Calculated properties

TaFe₂Ru₉Ga₂Al₄ (No. 2); r2SCAN; heat of formation: -0.52 eV atom⁻¹
γ-TiAl (P4/mmm); SCAN; heat of formation: -0.44 eV atom⁻¹; vs measured: formation enthalpy = -72.7 kJ/mol
Ga₃AsBi₂ (No. 123); SCAN (remark: doubtful: it includes the strain energy of another functional's geometry); heat of formation: 0.24 eV atom⁻¹
ZnAl₄As₄Se (No. 160); r2SCAN+rVV10; heat of formation: -0.65 eV atom⁻¹